Simulation summary

1. BeZn<sub>2</sub>Se<sub>3</sub> (beryllium zinc selenide) (Imm2): BLYP+U softest optical mode frequency at q = 0 (negative if unstable) 73.37 cm⁻¹, relative permittivity ε<sub>r</sub> (electronic contribution, averaged over directions) 6.752, long-wavelength index of refraction (isotropic average) 2.599 [measured: BeZn2Se3 (alloy, F-43m): refractive index 2.4187 (ellipsometry in the visible)]
2. YTaN<sub>2</sub> (yttrium tantalum nitride) (R-3m): r²SCAN compression modulus 253 GPa
3. rutile SnO<sub>2</sub> (P4<sub>2</sub>/mnm): the study of doping limits (r2SCAN+rVV10, against HSE06's band edges) p-type Fermi-level pinning energy above the valence-band maximum 0.47 eV, n-type pinning energy below the CBM -2.51 eV
4. intermetallic CaLi<sub>2</sub> (Fd-3m), lattice fixed to that of CaAl<sub>2</sub>: r²SCAN average nearest-neighbor distance 2.983 Å, mean distance between the lithium site and the 6 closest atoms 2.821 Å
5. Sc3Mn2PtGe3 (Amm2): r²SCAN compression modulus 108 GPa
6. ThCN (C2/m), holes: HSE06 + SOC thermopower at 900 K for a doping level of 1e+18 cm⁻³ 716 μV/K, thermopower at 900 K for a doping level of 1e+19 cm⁻³ 517 μV/K, thermopower at 900 K for a doping level of 1e+20 cm⁻³ 319 μV/K, thermopower at 900 K for a doping level of 1e+21 cm⁻³ 125 μV/K
7. PbSn(PO<sub>4</sub>)<sub>2</sub> (P2<sub>1</sub>/c): r²SCAN linear pressure coefficient of E<sub>g</sub> 58.9 meV/GPa, calculated band gap volume deformation potential -3.45 eV, calculated slope of the minimum direct gap vs. ln(V/V<sub>0</sub>) -3.63 eV, hydrostatic bulk modulus 58.5 GPa
8. intermetallic Ca<sub>4</sub>Mg (C2/m): r²SCAN orbital-resolved DOS at E<sub>F</sub> for Ca 3d (eV⁻¹ per Ca atom) 0.83
9. NaPbIn<sub>2</sub>Br<sub>6</sub> (sodium lead indium bromide) (R3): r2SCAN+rVV10 shortest In–Br bond length 2.90 Å, shortest Na–Br bond length 2.92 Å, shortest Pb–Br bond length 3.00 Å
10. InAlP2 (P3m1), -1.5% uniaxial strain along [0001]: DFT-LDA atomic volume 22.1 Å³/atom
11. KBe<sub>2</sub>(BO<sub>3</sub>)F<sub>2</sub> (R-3c), evaluated at temperature T = 300 K: r²SCAN C<sub>V</sub> 2.21 MJ/(m³ K)
12. TiW<sub>2</sub>O<sub>6</sub> (titanium tungsten oxide) (P-1): r2SCAN+U max. atomic moment 0.91 μ_B, magnetisation μ<sub>0M</sub> 0.00 T, ferromagnetic stabilization energy relative to the lowest competing magnetic order -26 meV per magnetic atom
13. intermetallic Sr<sub>2</sub>RhAg (P4/mmm): r²SCAN bare Drude plasma energy 3.49 eV, lowest of the three principal unscreened plasma energies 3.41 eV, energy of the lowest-lying plasmon 8.43 eV, localized surface plasmon resonance quality factor −ε<sub>1</sub>/ε<sub>2</sub> at 633 nm 0.46, solar absorptance of an opaque sample 38 %, visible light transmittance of a 10 nm film 34 %
14. Cs<sub>3</sub>Rb<sub>3</sub>VBr<sub>8</sub> (cesium rubidium vanadium bromide) (R-3m): r2SCAN+U+rVV10 energy above the convex hull 72 meV per atom, density ρ 3.43 g/cm^3
15. RbGdS<sub>2</sub> (rubidium gadolinium sulfide) (R-3m): r2SCAN+rVV10 V<sub>zz</sub> at the Rb nucleus -6.46 ×10²¹ V/m², asymmetry parameter η of the Rb EFG tensor 0.00, modulus of the rubidium nuclear quadrupole coupling e²Qq/h 20.8 MHz, highest-frequency Rb NQR line 10.4 MHz, V<sub>zz</sub> at the Gd nucleus 5.09 ×10²¹ V/m², asymmetry parameter η of the Gd EFG tensor 0.01
16. Sr<sub>6</sub>Au<sub>2</sub>N<sub>3</sub>Cl (P-3m1): r²SCAN atomic volume 23.8 Å³/atom